Simulation summary

NiSrLiF₆ in C2/c by r²SCAN -> density ρ 3.79 g cm⁻³, formation energy with respect to competing phases 16 meV atom⁻¹, atomisation energy per atom 4.48 eV per atom
holmium digallide in P6/mmm by r²SCAN -> density ρ 8.25 g cm⁻³, formation energy with respect to competing phases -76 meV atom⁻¹, density of states at the Fermi level 0.35 per eV per atom
LiAgZnS2 in P3m1 by r²SCAN -> cell volume per atom 18 Å^3/atom
orthorhombic calcium dibromide by PBEsol -> electron effective mass m* 0.78 mₑ
PbI2 in P-3m1 by r²SCAN+rVV10 -> density ρ 6.01 g cm⁻³, formation energy with respect to competing phases -732 meV atom⁻¹, atomisation energy per atom 2.74 eV per atom; vs measured: PbI2 (hexagonal (brucite type), P-3m1): density 6.16 g/cm³
B₃As₂Sb in P3m1, (112̄0)-oriented surface, 5.2-Å-thick slab by WC -> work function φ 5.1 eV
TaHf in Pm3̄m, (100)-oriented surface by PBE -> surface energy σ 1.9 J m⁻²
2H-stannic sulfide in P3̄m1, under 1.5 GPa pressure by HSE06@PBE -> calculated electronic band gap 1.8 eV; vs measured: SnS2 (P-3m1) at ambient pressure: optical gap 2.29 eV (300 K, piezoreflectance)
cubic dilithium sulfide, under 20 GPa pressure by GW (G₀W₀@PBE) -> calculated minimum direct energy gap 6.902 eV
Al₂PtTi in P3m1 by PBEsol -> bulk modulus B0 134 GPa
zincblende aluminium arsenide, under 2 GPa pressure by PBEsol -> κl,avg (300 K) 75.12 W/(m K), average lattice thermal conductivity of the isotopically pure crystal at 300 K 75.12 W/(m K); vs measured: AlAs (zincblende, F-43m) at ambient pressure: thermal conductivity 0.8 W/(cm K)
sodium trifluorozincate in Pnma by r²SCAN -> magnetization M 0.0 μB/atom